DFT results

With PBEsol+DMFT, we obtain for Ge3 Ir1 Ni5 [#38] an electronic specific heat coefficient of 7.794 mJ/(mol K²). With PBEsol+DMFT, we obtain for As1 Co3 P2 Sc6 [#5] an electronic specific heat coefficient of 30.38 mJ/(mol K²). Calculations on Bi3 Ge2 Pt4 [#12] with DFT (r2SCAN) yield an E$_{hull}$ of 111 meV per atom, an energy of cohesion of 4.40 eV atom⁻¹, a DOS at the Fermi level of 0.34 per eV per atom, a Sommerfeld constant without mass enhancement of 7.20 mJ/(mol K²), a density of 13.45 g/cm3 and a formation enthalpy with spin-orbit coupling of -0.178 eV atom⁻¹. Calculations on Au7 Cr1 [#225] with DFT (r2SCAN) yield an E$_{hull}$ of 29 meV per atom, an energy of cohesion of 3.45 eV atom⁻¹, a DOS at the Fermi level of 0.25 per eV per atom, a Sommerfeld constant without mass enhancement of 4.72 mJ/(mol K²), a density of 17.14 g/cm3 and a formation enthalpy with spin-orbit coupling of -0.028 eV atom⁻¹. With a learned potential, harmonic, on a structure that the potential relaxed and DFT didn't, we obtain for Si1 Ti5 [#155] (element: Ti) a first phononic band gap edge ratio from a machine-learned interatomic potential (upper/lower, 1 when there is no gap) of 1.02, a MLIP zero-point energy E$_{ZPE}$ of 42.3 meV per atom, a vibrational contribution to the entropy at T = 298 K (ML potential) of 152.4 J/(mol K), an average vibrational frequency of Ti from a machine-learning potential of 220 1/cm and an rms displacement of Ti along one axis at 298 K from a machine-learned potential of 0.073 Å. With DFT (r2SCAN), we obtain for Na3NpO4 [Fmmm] a vib. entropy (50 K) of 14.4 J/(mol K), a vib. entropy (100 K) of 49.6 J/(mol K), a vib. entropy (200 K) of 126.4 J/(mol K), a vib. entropy (298 K) of 189.6 J/(mol K), a vib. entropy (600 K) of 316.0 J/(mol K) and a vib. entropy (1000 K) of 415.2 J/(mol K). Calculations on Ge1 Ir1 Ti1 [#187] with DFT (r2SCAN) yield an E$_{hull}$ of 26 meV per atom, an energy of cohesion of 5.98 eV atom⁻¹, a DOS at the Fermi level of 0.45 per eV per atom, a Sommerfeld constant without mass enhancement of 3.15 mJ/(mol K²), a density of 11.51 g/cm3 and a formation enthalpy with spin-orbit coupling of -0.745 eV atom⁻¹. Calculations on K2NaInAs2 [Ibam] with r2SCAN+rVV10 yield a vib. entropy (50 K) of 33.6 J/(mol K), a vib. entropy (100 K) of 96.0 J/(mol K), a vib. entropy (200 K) of 184.8 J/(mol K), a vib. entropy (298 K) of 241.8 J/(mol K), a vib. entropy (600 K) of 344.4 J/(mol K) and a vib. entropy (1000 K) of 420.6 J/(mol K). With DFT (r2SCAN), we obtain for In2 N1 Zr6 [#225] an E$_{hull}$ of 79 meV per atom, an energy of cohesion of 5.50 eV atom⁻¹, a DOS at the Fermi level of 0.91 per eV per atom, a Sommerfeld constant without mass enhancement of 19.35 mJ/(mol K²) and a density of 7.19 g/cm3. With DFT (r2SCAN), we obtain for palladium monohydride (PdH) [#225] an E$_{hull}$ of 51 meV per atom, an energy of cohesion of 3.28 eV atom⁻¹, a DOS at the Fermi level of 0.22 per eV per atom, a Sommerfeld constant without mass enhancement of 1.06 mJ/(mol K²) and a density of 10.34 g/cm3. Experimentally, PdH (Fm-3m) has a cohesive energy of 3.29 eV per atom. With DFT (r2SCAN), we obtain for Cu3OF5 [P-1] an E$_{hull}$ of 79 meV per atom, an energy of cohesion of 3.64 eV atom⁻¹, a DOS at the Fermi level of 0.15 per eV per atom, a Sommerfeld constant without mass enhancement of 3.15 mJ/(mol K²) and a density of 5.08 g/cm3. With DFT (r2SCAN), we obtain for PdCu2Zn [I-4m2] an E$_{hull}$ of 49 meV per atom, an energy of cohesion of 3.59 eV atom⁻¹, a DOS at the Fermi level of 0.25 per eV per atom, a Sommerfeld constant without mass enhancement of 2.32 mJ/(mol K²) and a density of 9.70 g/cm3. Calculations on EuPd2Sb2 [P4/nmm] with DFT (r2SCAN) yield an E$_{hull}$ of 0.0 meV per atom, an energy of cohesion of 3.94 eV atom⁻¹, a DOS at the Fermi level of 0.54 per eV per atom, a Sommerfeld constant without mass enhancement of 6.40 mJ/(mol K²), a density of 8.81 g/cm3 and a formation enthalpy with spin-orbit coupling of -0.837 eV atom⁻¹. With PBEsol+DMFT, we obtain for A15 trichromium silicide (Cr3Si) an electronic specific heat coefficient of 7.768 mJ/(mol K²). Calculations on Au2 Nb3 [#139] with PBEsol+DMFT yield an electronic specific heat coefficient of 9.380 mJ/(mol K²). With PBEsol+DMFT, we obtain for WFe2Pt [I-4m2] an electronic specific heat coefficient of 31.568 mJ/(mol K²). With PBEsol+DMFT, we obtain for the (010) In2 Mg1 Rh3 surface [#65] (t$_{film}$ = 13.4 Å) an electronic specific heat coefficient of 6.114 mJ/(mol K²). With DFT (r2SCAN), we obtain for Ba3 Ga1 Zn3 [#12] an E$_{hull}$ of 44 meV per atom, an energy of cohesion of 2.16 eV atom⁻¹, a DOS at the Fermi level of 0.66 per eV per atom, a Sommerfeld constant without mass enhancement of 10.92 mJ/(mol K²) and a density of 5.06 g/cm3. Calculations on Ca2 Cu1 Mg2 P3 [#194] with DFT (r2SCAN) yield a molar heat capacity at constant volume at 50 K of 32.8 J/(mol K), a molar heat capacity at constant volume at 100 K of 98.4 J/(mol K), a molar heat capacity at constant volume at 200 K of 160.8 J/(mol K), a molar heat capacity at constant volume at 298 K of 180.0 J/(mol K), a molar heat capacity at constant volume at 600 K of 194.4 J/(mol K) and a molar heat capacity at constant volume at 1000 K of 197.6 J/(mol K). Calculations on tetragonal dichromium boride (Cr2B) with PBEsol+DMFT yield an electronic specific heat coefficient of 8.031 mJ/(mol K²). When Cr2B (Fddd) is measured, the Sommerfeld coefficient is 11.1 mJ/(mol K²) (from 2 to 10 K, from the heat capacity, on a polycrystal). With r2SCAN+rVV10, quasi-harmonic to first order, at constant pressure, with the electrons' part, if any, we obtain for Sb4 Te3 [#166] a C$_{p}$(300 K) from r2SCAN of 174.3 J/(mol K). Calculations on ordered Mg$_{1.5}$Zn$_{0.5}$Ga [#72] with DFT (r2SCAN) yield an E$_{hull}$ of 65 meV per atom, an energy of cohesion of 2.15 eV atom⁻¹, a DOS at the Fermi level of 0.30 per eV per atom, a Sommerfeld constant without mass enhancement of 2.13 mJ/(mol K²) and a density of 4.02 g/cm3. Calculations on the (101) Ga2 Ni4 Sr1 surface [#140] (t$_{film}$ = 5.2 Å) with PBEsol+DMFT yield an electronic specific heat coefficient of 17.822 mJ/(mol K²). Calculations on Ag1 O5 Ti1 V1 [#62] with PET-MAD, harmonic, at constant volume, on a structure that the potential relaxed and DFT didn't yield a harmonic phonon heat capacity at 298 K calculated with a machine-learned potential of 154.4 J/(mol K).